Calculated properties

α-nickel orthosilicate was studied in r²SCAN+U, where its theoretical least direct gap equals 3.90 eV.

Within r²SCAN, HfIrLiSn (space group F-43m, No. 216) is found to have a theoretical least direct gap of 2.51 eV.

Within HSE06, AgCs2I5 (space group Fmmm, No. 69) is found to have a theoretical least direct gap of 1.79 eV, a theoretical band gap with spin-orbit coupling of 1.71 eV and a theoretical least direct gap with spin-orbit coupling of 1.76 eV.

Within HSE06, AgNO2 (space group Imm2) is found to have a theoretical least direct gap of 3.15 eV and a theoretical band gap with spin-orbit coupling of 2.64 eV.

Within HSE06, C15H15NSe2 (space group P-1) is found to have a theoretical least direct gap of 3.88 eV and a theoretical band gap with spin-orbit coupling of 3.80 eV.

Within r²SCAN+rVV10, BiSc2Se5 (space group C2/m, No. 12) is found to have a theoretical least direct gap of 1.57 eV.

GaO7SbY2 (space group Imma, No. 74) was studied in HSE06, where its theoretical least direct gap equals 4.35 eV.

FO2SeTl (space group P21/m, No. 11) was studied in HSE06, where its theoretical least direct gap equals 3.88 eV, its theoretical band gap with spin-orbit coupling equals 3.72 eV and its theoretical least direct gap with spin-orbit coupling equals 3.85 eV.

ε-bismuth oxide was studied in HSE06, where its theoretical least direct gap equals 3.28 eV. In the lab, Bi2O3 (β, tetragonal, P-421c) shows a band gap of 2.58 eV.

Within r²SCANh, Nb2O11Sr6 (space group P1, No. 1) is found to have a theoretical least direct gap of 4.96 eV, a theoretical band gap with spin-orbit coupling of 4.90 eV, a density of 5.06 g/cm³ and an energy above competing phases of -6 meV/atom.

Within HSE06, AuNO3 (space group Cmcm, No. 63) is found to have a theoretical least direct gap of 1.91 eV and a theoretical band gap with spin-orbit coupling of 1.78 eV.

Within HSE06, Al3CaLaO7 (space group P21, No. 4) is found to have a theoretical least direct gap of 6.18 eV and a theoretical band gap with spin-orbit coupling of 6.00 eV.

LaSc3Se6 (space group P21/m, No. 11) was studied in HSE06, where its theoretical least direct gap equals 1.05 eV and its theoretical band gap with spin-orbit coupling equals 1.00 eV.

PS5TaTl (space group C2/m, No. 12) was studied in r²SCAN+rVV10, where its theoretical least direct gap equals 0.59 eV and its theoretical band gap with spin-orbit coupling equals 0.51 eV.

Be2CaMg2Mo2N6 (space group P-3m1, No. 164) was studied in HSE06, where its theoretical least direct gap equals 2.12 eV and its theoretical band gap with spin-orbit coupling equals 0.99 eV.

Within HSE06, boron nitride (BN) (space group Fmm2, No. 42) is found to have a theoretical least direct gap of 5.92 eV. Experimentally, BN (hexagonal (h-BN), P63/mmc) has a smallest direct gap of 6.45 eV (film, doped, 300 K, photocurrent excitation spectroscopy).